Si4C3Ge [Pmn2_1], substitutional arsenic impurity at the carbon site (As_{C}) (site 1 of 3), 1 out of 12 by PBEsol -> average DOS within approximately ±0.4 eV of the Fermi level 0.187 states/eV per atom
chalcopyrite copper gallium sulfide by LAK -> bulk modulus B0 80 GPa; vs experiment: bulk modulus = 96 GPa
BaCa(CO3)2 [P21/m], Li on Ca's site by DD-RSH-CAM (remark: further charges may be stable) -> transition level ε(0/−1) measured from the VBM 2.13 eV, transition level ε(0/−1) measured down from the CBM 7.31 eV
CaZrSiO5 [C2/c] by r2SCAN -> density of states effective mass for electrons 1.3 m0, CB effective density of states at 300 K 3.8e+19 cm⁻³, ΔE to next CB 0.40 eV, valence-band hole effective mass 1.6 m0, valence-band density-of-states effective mass 8.5 m0, effective density of states at the valence band edge at 300 K 6.3e+20 cm⁻³
C10H14Cl2N2O2Pd [P-1] by r2SCAN -> Eg (r2SCAN, no SOC) 2.64 eV
Zn4SeS3 [P-43m], selenium antisite on the zinc site (Se_{Zn}), in the growth limit that most favours this defect by r2SCAN with HSE06 band edges -> defect formation energy of the +2 charge state for EF at the valence band edge 1.06 eV, defect formation energy of the +1 charge state for EF at the valence band edge 1.40 eV, defect formation energy of the 0 charge state for EF at the valence band edge 2.18 eV, defect formation energy of the -1 charge state for EF at the valence band edge 4.28 eV, defect formation energy of the -2 charge state for EF at the valence band edge 6.49 eV
CrRh2Se4 [C2/m] by HSE06 -> calculated band gap 0.0 eV
CaPt2Au3 [P6/mmm] by r2SCAN -> interband contribution to ε2 at 0.5 eV 15, interband contribution to ε2 at 0.75 eV 49, interband contribution to ε2 at 1 eV 39, interband contribution to ε2 at 1.25 eV 22, interband contribution to ε2 at 1.5 eV 21, interband contribution to ε2 at 2 eV 14
Na2WCl6 [P21/c] by r2SCAN+U+rVV10 -> magnetic moment per atom 0.0 μB/atom
C2/m CuAl(001) on R-3m Ba3V2O8(01-12) by r2SCAN+rVV10 (remark: this method failed a lab check: work of separation) -> work of separation W_sep 1.04 J m⁻²
BaGeTe2 [C2/c] by r2SCAN+rVV10 -> mh* (12° from c*) 0.17 m0, hole effective mass mh* at 12° from [100] 2.0 m0, b-axis hole effective mass 5.7 m0
Mn3Al9Ge [P6_3/mmc] by r2SCAN -> mass per unit volume 4.18 g cm⁻³
Co3Pt5 [Cmmm] by r2SCAN -> mean atomic volume 14 Å^3/atom
Cu2VO3(AsO4) [Cm] by r2SCAN+U -> zz component of the Cu electric-field-gradient tensor in its principal axis system 20.2 ×10²¹ V/m², ηQ(Cu) 0.42, absolute value of eQV_zz/h at the copper nucleus 107 MHz, position of the highest-frequency peak in the copper NQR spectrum 55.2 MHz, zz component of the V electric-field-gradient tensor in its principal axis system 4.27 ×10²¹ V/m², ηQ(V) 0.10
CaLa3Pd12 [P4/mmm], neutral palladium-site vacancy (V_{Pd}) (site 5 of 5), 32-atom cell, chemical potentials of the pure elements by PET-OMat-S (machine-learned potential) -> energy of formation 1.1 eV
Zr3Ti3Ir2 [R32] by PET-OMat-S (machine-learned potential) (remark: doubtful: the cell and its end members may not have kept one structure) -> Ti3Ir–Zr3Ir mixing energy (Pm-3n endmembers as reference) 35.26 meV atom⁻¹